formula; symmetry; case; measured; theory; remark; result
O6Sc3Y; Ia-3; point defect V(O); -; r2SCAN with HSE06 band edges; further charges may be stable; "ZPL position for hole capture by a center of charge +1 3.22 eV; average phonon energy for hole capture in charge state +1 53 meV"
Ga4MnO8; C2/m; -; -; HSE; -; "high-frequency dielectric constant 4.17; refractive index (RI) 2.04; optical anisotropy Δn 0.237; below-gap reflectance 0.117; electronic polarisability 17.3 Å³ per formula unit"
Pd3Ag2Zn; Cmmm; -; -; r²SCAN; -; "first-neighbor distance r(Pd–Zn) 2.61 angstrom; first-neighbor distance r(Pd–Ag) 2.67 angstrom"
Al3Au4Cu2; Imm2; -; -; r²SCAN; -; compression modulus 146 GPa
CdCu2GeS2Se2; Fmm2; point defect H(i), growth conditions giving the lowest defect formation energy; -; r2SCAN with HSE06 band edges; -; formation energy with the Fermi level at midgap 1.47 eV
FeTiZn; I4mm; -; -; r2SCAN+SOC; -; μ_orb of Ti (spins ∥ c) -0.019 μB
Rh2O3(II)-type gallium sesquioxide; -; -; -; r²SCAN; -; "Ga a-axis RMS displacement at 298 K 0.063 angstrom; root-mean-square displacement of gallium atoms along b at 298 K 0.058 angstrom; √⟨u_c²⟩ of Ga at 298 K 0.059 angstrom; O a-axis RMS displacement at 298 K 0.066 angstrom; root-mean-square displacement of oxygen atoms along b at 298 K 0.062 angstrom; √⟨u_c²⟩ of O at 298 K 0.065 angstrom"
Fe3Mn2Ni3; P-4m2; -; -; r²SCAN; -; net magnetization 2.3 μ_B/atom
NiO6PtSr2; P2_1/c; -; -; r2SCAN+U; -; "number of electrons in occupied 3d states per Ni atom 8.1; centre of gravity of the occupied Ni 3d states with respect to the Fermi energy -3.20 eV; number of electrons in occupied 5d states per Pt atom 7.1; centre of gravity of the occupied Pt 5d states with respect to the Fermi energy -5.27 eV; number of electrons in occupied 2p states per O atom 5.1; centre of gravity of the occupied O 2p states with respect to the Fermi energy -2.63 eV"
Mg3Rh2RuSn3; P-62m; -; -; r²SCAN; -; "volume-normalised absorption cross-section of a small spherical particle in water over 400–700 nm 21 μm²/μm³; volume-normalised absorption cross-section of a small spherical particle in water over 700–1350 nm 5.9 μm²/μm³"
Co2MnSn; Fm-3m; -; formation enthalpy -62.41 kJ/mol (powder, 298 K, high-temperature direct synthesis calorimetry); r²SCAN; -; heat of formation -0.1 eV/atom
CaCoP; P2_13; -; -; r²SCAN; -; "number of electrons in occupied 3d states per Co atom 8.2; centre of gravity of the occupied Co 3d states with respect to the Fermi energy -1.51 eV; number of electrons in occupied 3p states per P atom 4.2; centre of gravity of the occupied P 3p states with respect to the Fermi energy -3.96 eV"
Au3Bi2In2; C2/m; -; -; r2SCAN+rVV10; -; "unscreened plasma energy of the conduction electrons 5.72 eV; minimum unscreened plasma energy over polarizations 4.35 eV; lowest-energy plasmon 10.73 eV; negative of the ratio of the real to the imaginary part of the permittivity at 633 nm 0.93; solar absorptance αs (opaque) 24 %; fraction of daylight transmitted by a 10-nm-thick film 19 %"
NdNi4Si; Cmmm; -; -; r²SCAN; -; "real part of the relative permittivity at 633 nm -8.0; Im(ε) at 633 nm 17"
Zn3P2S8; P-4n2; (111) surface, ending in 4 S over 3 Zn, from the bulk band edges; -; r²SCAN; -; surface electron affinity (EA) 3.6 eV
HLiNNa; Pnma; -; -; r²SCAN; -; "principal component of the electric field gradient at the hydrogen site 3.91 ×10²¹ V/m²; ηQ(H) 0.01; absolute value of the nuclear quadrupole coupling constant of hydrogen 0.270 MHz; highest-frequency H NQR line 0.203 MHz"
Br5RbTl4; Immm; -; -; r2SCAN+rVV10; -; "hole effective mass along the b axis 0.42 m_0; a-axis hole mass mh,a 0.70 m_0; hole effective mass along c 7.4 m_0"
B4MoSi; P6/mmm; -; -; WC; doubtful: it includes the strain energy of another functional's geometry; heat of formation 0.1 eV/atom
C4Si3Ti; R3m; 16 GPa; -; r²SCAN; without LO-TO splitting; highest Γ-point phonon frequency 945 cm^-1
LaCo2Al9; P6/mmm; -; -; r²SCAN; -; "ρ_calc 3.74 g cm⁻³; E_hull (compound itself excluded from the hull) 207 meV per atom; cohesive energy 4.02 eV/atom; density of states at the Fermi energy 0.23 per eV per atom"
InLaMg11; C2/m; -; -; r²SCAN; -; "number of electrons in occupied 5d states per La atom 3.1; centre of gravity of the occupied La 5d states with respect to the Fermi energy -1.30 eV; number of electrons in occupied 4f states per La atom 0.1; centre of gravity of the occupied La 4f states with respect to the Fermi energy -0.93 eV; number of electrons in occupied 5s states per In atom 1.6; centre of gravity of the occupied In 5s states with respect to the Fermi energy -5.96 eV"
(1-10) CdGePSbSn surface; P1; -; -; r²SCAN; -; surface energy γ 0.5 J/m²
SnSe; R-3m; -; -; r2SCAN+rVV10; -; wavenumber of the lowest-lying optical phonon at the Brillouin zone centre (negative if imaginary) 58.84 cm^-1
Ba3O5Sc2Se; P4/mmm; holes; -; r2SCAN+SOC; -; "Seebeck coefficient S at T = 600 K and doping concentration 1e+18 cm⁻³ 626 μV K⁻¹; Seebeck coefficient S at T = 600 K and doping concentration 1e+19 cm⁻³ 428 μV K⁻¹; Seebeck coefficient S at T = 600 K and doping concentration 1e+20 cm⁻³ 238 μV K⁻¹; Seebeck coefficient S at T = 600 K and doping concentration 1e+21 cm⁻³ 109 μV K⁻¹"
La3P2S; P-3m1; -; -; r2SCAN+rVV10; metallic, and in good metals electrons carry most of the heat; "electronic thermal conductivity at 300 K from the Wiedemann–Franz law (r2SCAN) 33 W m⁻¹ K⁻¹; B/G ratio 1.70; compressional wave velocity 5.22 km/s; transverse sound velocity 3.00 km/s; mean sound velocity vm 3.33 km/s; TD 331 K; minimum lattice thermal conductivity κ_min 0.70 W m⁻¹ K⁻¹"
Lu2MnNi2; Immm; -; -; PET-OMat-S (machine-learned potential); -; "VRH shear modulus G 35.45 GPa; Young's modulus E in the Hill approximation 92.94 GPa; largest normal-mode wavenumber at the simulation cell's Brillouin-zone center 247.1 cm^-1; ν_VRH 0.311; longitudinal wave velocity of the polycrystalline aggregate 3.591 km/s; polycrystalline transverse sound velocity 1.881 km/s"
Cmm2 V2MoO8(010)/Fd-3m silicon(110) heterointerface; -; -; -; r2SCAN+rVV10 with HSE06 band edges; -; "hole barrier from V2MoO8 into Si -0.94 eV; electron barrier from Si into V2MoO8 -0.11 eV"
strontium hydrogen selenite (Sr(HSeO3)2); P-1; -; -; r2SCAN+rVV10; -; V/N 13 Å^3/atom
ScRu2GaC; Cmcm; -; -; r²SCAN; -; "mean atoms-in-molecules (AIM) basin volume for Sc 10.1 Å³; mean atoms-in-molecules (AIM) basin volume for Ru 17.8 Å³; mean atoms-in-molecules (AIM) basin volume for Ga 13.8 Å³; mean atoms-in-molecules (AIM) basin volume for C 11.0 Å³"
Br4MnRb2; I4/mmm; -; -; r2SCAN+U+rVV10; -; "√⟨u_c²⟩ of Rb at 298 K 0.147 angstrom; Rb RMS displacement ⊥ c at 298 K 0.205 angstrom; √⟨u_c²⟩ of Mn at 298 K 0.141 angstrom; Mn RMS displacement ⊥ c at 298 K 0.120 angstrom; √⟨u_c²⟩ of Br at 298 K 0.174 angstrom; Br RMS displacement ⊥ c at 298 K 0.182 angstrom"
Cr4F11O; P2; -; -; r2SCAN+U shifted to the HSE06 gap; -; "index of refraction for 589 nm light polarized perpendicular to the bc-plane 1.67; index of refraction along b at a wavelength of 589 nm 1.68; refractive index along the c axis at 589 nm 2.11"
LiMoS2; P-1; holes; -; r2SCAN+SOC; The undoped crystal's own electrons and holes change the coefficient by 10 μV/K or more up to 10¹⁹ per cm³ at 900 K, and the second set's often at heavier doping and lower temperature too. Those values hang on the gap, and on giving electrons and holes the same relaxation time. r2SCAN usually makes a gap too narrow. HSE06 gives these bands a gap of 1.59 eV; "Seebeck coefficient S at T = 300 K and doping concentration 1e+18 cm⁻³ 742 μV K⁻¹; Seebeck coefficient S at T = 300 K and doping concentration 1e+19 cm⁻³ 544 μV K⁻¹; Seebeck coefficient S at T = 300 K and doping concentration 1e+20 cm⁻³ 346 μV K⁻¹; Seebeck coefficient S at T = 300 K and doping concentration 1e+21 cm⁻³ 150 μV K⁻¹"